Calculated properties

With r²SCAN, we obtain for intermetallic Au2AgSn4 [R-3m, rhombohedral] a cell parameter a of 4.550 Å, a unit cell dimension c of 28.16 Å, a mass density of 9.638 g/cm3, a mean nearest-neighbour (NN) spacing of 2.827 Å, a shortest Ag–neighbor distance in the first coordination shell of 2.794 Å and a longest center-to-vertex distance in the Ag coordination polyhedron of 2.952 Å.

Calculations on intermetallic Pd2In3 [P-3m1, trigonal] ((0001)-plane biaxial strain: +2.4%) with r²SCAN yield a cell parameter a of 4.670 Å, a unit cell dimension c of 5.482 Å, a mass density of 8.938 g/cm3, a mean nearest-neighbour (NN) spacing of 2.748 Å, a shortest Pd–neighbor distance in the first coordination shell of 2.732 Å and a longest center-to-vertex distance in the Pd coordination polyhedron of 3.136 Å. Experiment gives unstrained Pd2In3 (D5_13, P-3m1) a = 4.52, c = 5.49 Å.

With r²SCAN, we obtain for Ta3Nb4 [I4/mmm] a cell parameter a of 3.306 Å and a unit cell dimension c of 23.10 Å.

Calculations on cubic Mn3Ga [Fm-3m, cubic] ((111)-plane biaxial strain: +1%) with GGA-PBEsol yield a cell parameter a of 5.736 Å, a mass density of 8.256 g/cm3, a mean nearest-neighbour (NN) spacing of 2.457 Å, a shortest Ga–neighbor distance in the first coordination shell of 2.463 Å, a longest center-to-vertex distance in the Ga coordination polyhedron of 2.491 Å and an out-of-plane strain ε⊥ for the (111) orientation of -0.497 %. In the lab, Mn3Ga (D0_3, Fm-3m) shows a = 5.91 Å (cubic, out-of-plane parameter, film on V (001)). In the lab, unstrained Mn3Ga (tetragonal, I4/mmm) shows a density of 7184 kg/m³, or 7.184 g/cm³ (300 K, from X-ray cell).

Calculations on AlB2-type YSi2 (-1% axial strain in the [0001] direction) with r²SCAN yield a cell parameter a of 4.088 Å, a unit cell dimension c of 3.942 Å, a mass density of 4.223 g/cm3, a mean nearest-neighbour (NN) spacing of 2.598 Å, a shortest Y–neighbor distance in the first coordination shell of 3.075 Å and a longest center-to-vertex distance in the Y coordination polyhedron of 3.075 Å. Experimentally, unstrained YSi2 (AlB2 type, P6/mmm) has a = 3.85, c = 4.14 Å. Experimentally, unstrained YSi2 (hexagonal, P6/mmm) has a density of 4.265 g/cm³ (X-ray).

Calculations on KPb2Cl5 [P21/c] with r²SCAN (remark: it relaxed far from the starting structure) yield a cell parameter a of 8.860 Å, a b of 7.987 Å, a unit cell dimension c of 12.566 Å and a beta of 90.03 deg.

With r²SCAN+D3(BJ), we obtain for chlorine substituting for selenium (site 2 of 2) in Se2S [P2_1, monoclinic] (1-in-24 replacement) a cell parameter a of 4.174 Å, a b of 8.311 Å, a unit cell dimension c of 4.790 Å, a ⟨d⟩ from the doped site to its 2 NNs of 2.624 Å and a relative change in volume per atom of 2.531 %.

With r²SCAN, we obtain for intermetallic Ba2Pd3AuSn4 [P-4m2, tetragonal] a cell parameter a of 4.781 Å and a unit cell dimension c of 10.89 Å.

Calculations on AgCuZnGeTe4 [I-4, tetragonal] with r²SCAN yield a cell parameter a of 6.130 Å and a unit cell dimension c of 12.29 Å.

With r²SCAN, we obtain for the calcium silver antimonide CaAgSb [F-43m, cubic] a cell parameter a of 6.798 Å, a mass density of 5.701 g/cm3 and a mean nearest-neighbour (NN) spacing of 2.944 Å.

With r²SCAN, we obtain for potassium substituting for barium in barium platinum gallium germanide Ba2Pt6GaGe [R-3m, rhombohedral] (1-in-6 replacement) a cell parameter a of 6.729 Å, a unit cell dimension c of 16.66 Å, a ⟨d⟩ from the doped site to its 13 NNs of 3.520 Å and a relative change in volume per atom of -0.375 %.

Calculations on C34H28N4 [C2/m, monoclinic] (under 6 GPa pressure) with r²SCAN+D3(BJ) yield a cell parameter a of 18.23 Å, a b of 5.985 Å, a unit cell dimension c of 11.60 Å, a mass density of 1.621 g/cm3, a mean nearest-neighbour (NN) spacing of 1.159 Å and a shortest N–neighbor distance in the first coordination shell of 1.150 Å. When C34H28N4 (C2/m) is measured, b = 6.837 Å (single crystal, 296 K, single-crystal X-ray diffraction, on the paper's own axes).